* Ba₂La₅Cu₁₂ [No. 166]: r²SCAN ρ_calc 6.41 g/cm3, cohesion energy 3.87 eV/atom, Fermi-level density of states 0.692 per eV per atom
* Mo₄Se₅S₃ [No. 8], 2D form, layer count 1: PET-MAD-S 1.6+D3(BJ) (machine-learned potential) cleaving energy 0.43 J/m2
* CsMn₂CuSb₂ [No. 107]: r²SCAN+rVV10 ρ_calc 5.83 g/cm3, cohesion energy 3.18 eV/atom, Fermi-level density of states 0.311 per eV per atom
* SrBrCl [P4/nmm]: r²SCAN ρ_calc 3.92 g/cm3, energy above the lowest-energy combination of other phases 40 meV/atom, cohesion energy 4.09 eV/atom
* NiF3 [C2/c]: r²SCAN+U E_f -1.83 eV/atom
* YNi₄As₂ [No. 136]: PBEsol+DMFT at 600 K with a fixed double counting, paramagnetic calculated paramagnetic-phase band gap from dynamical mean-field theory 0.0 eV, m*/m_band (DMFT) 1.4, γ_DMFT per f.u. 15.1 mJ/(mol K²), largest equal-time local moment along one axis in DMFT 1.00 μ_B, largest dynamically screened local magnetic moment along a single axis in the paramagnetic phase (DMFT) 0.1 μ_B
* Sc₂OsIr [No. 123]: r²SCAN ρ_calc 11.91 g/cm3, cohesion energy 6.59 eV/atom, Fermi-level density of states 0.54 per eV per atom
* Li3TlF6 [R3]: HSE06 calculated band-gap energy 5.24 eV
* MgCdZn2Se4 [Pm]: PET-MAD-S 1.6+D3(BJ) (machine-learned potential) lowest optical phonon frequency at Γ (imaginary shown as negative) 46.93 1/cm
* BaMg₂Sb₂ [No. 164], (0001)-plane biaxial strain: -1.6%: PBEsol V/N 31.0 Å³ per atom [measured: unstrained BaMg2Sb2 (P-3m1): volume 31.92 Å³/atom (diffraction)]
* Ti₂CuAl(110) surface [No. 47], film 4.7 angstroms in thickness: PBEsol WF 4.34 eV
* RbLiSiP₂ [No. 14]: r²SCAN+rVV10 E_f -0.62 eV/atom
* MoTaW2 [P4/mmm]: PBE lowest optical phonon frequency at Γ (imaginary shown as negative) 144.5 1/cm
* Na₂S [No. 189]: PBE ρ_calc 2.00 g/cm3, energy above the lowest-energy combination of other phases 46 meV/atom, cohesion energy 2.78 eV/atom [measured: Na2S (Fm-3m): density 1.856 g/cm³ (293 K), cohesive energy 2.94 eV per atom (heats of formation)]
* ScOBr [No. 129]: r²SCAN+D4 minimum splitting between the top two valence bands near the VBM 0.00 eV, minimum eigenvalue of the hole effective-mass tensor 0.78 m_e, maximum eigenvalue of the hole effective-mass tensor 3.12 m_e, vertical energy spacing from the valence band edge to the next band below 0.30 eV, mean in-plane effective mass of holes mh* 0.78 m_e
* Ba₂CuWO₆ [No. 139]: r²SCAN ρ_calc 7.61 g/cm3
* RbNaBi₂O₄ [No. 5]: r²SCAN V/N 20.2 Å³ per atom
* MgZnF₄ [No. 113]: SevenNet-l3i5 (machine-learned potential) Voigt–Reuss–Hill shear modulus 41.05 GPa, Hill-averaged Young's modulus 107.5 GPa, elastic tensor component C11 118.1 GPa, elastic tensor component C12 81.07 GPa, elastic tensor component C13 69.16 GPa, elastic tensor component C33 178.3 GPa
* cristobalite-type BAsO₄ [No. 82]: PBEsol (remark: doubtful) hole conductivity effective mass (directional harmonic mean) 2.186 m_e
* Sc2GaN3 [P-3m1], on the lattice of Sc2AlN3: PBEsol bulk modulus B 250 GPa
* Zr2RuN [P63/mmc]: r²SCAN bulk modulus B 198 GPa
* half-Heusler TaRuSb, temperature: 300: Boltzmann equation in PET-MAD, on a structure that the potential relaxed and DFT didn't directionally averaged lattice contribution to the thermal conductivity at 300 K (MLFF + BTE) 12.64 W/mK, lattice thermal conductivity (LTC) along the highest-LTC direction, MLFF-based BTE, 300 K 12.64 W/mK, MLIP-BTE phonon thermal conductivity at 300 K, minimised over all directions 12.64 W/mK, anisotropy factor κ_lat(max)/κ_lat(min) at T = 300 K from the BTE with MLIP force constants 1.00, κL,avg (300 K, isotopically pure, BTE, MLIP) 12.77 W/mK, average phonon linewidth-to-frequency ratio at 300 K from the Boltzmann transport equation with a machine-learned interatomic potential 0.9 %
* cubic Pb2ScTaO6 [Fm-3m]: HSE06 calculated smallest valence-to-conduction band separation at the same k-point 3.65 eV
* Co₂Fe₃VO₈ [No. 12]: r²SCAN+U calculated smallest valence-to-conduction band separation at the same k-point 1.18 eV
* Pd₄Al₅Si₃ [No. 215]: PBEsol net magnetization 0.00 μ_B/atom
* PbBiAsTe [No. 123]: r²SCAN+rVV10 E_f -0.08 eV/atom
* RbAgBi₂Se₄ [No. 36]: r²SCAN+rVV10 E_f -0.60 eV/atom
* CrB-type CaSi, P = 4 GPa: PBEsol (remark: doubtful) average band velocity magnitude at EF 3.435 10⁵ m/s
* TaO(AsO4) [Cmc21]: r²SCAN net magnetization 0.00 μ_B/atom
* TiAg3 [P4/mmm]: r²SCAN E_f 0.06 eV/atom
* NH₂Cl₃ [No. 11]: r²SCAN+D4 ρ_calc 1.93 g/cm3, energy above the lowest-energy combination of other phases 257 meV/atom
* Ge₅Te₃Br₄ [No. 44]: optB86b-vdW V/N 28.8 Å³ per atom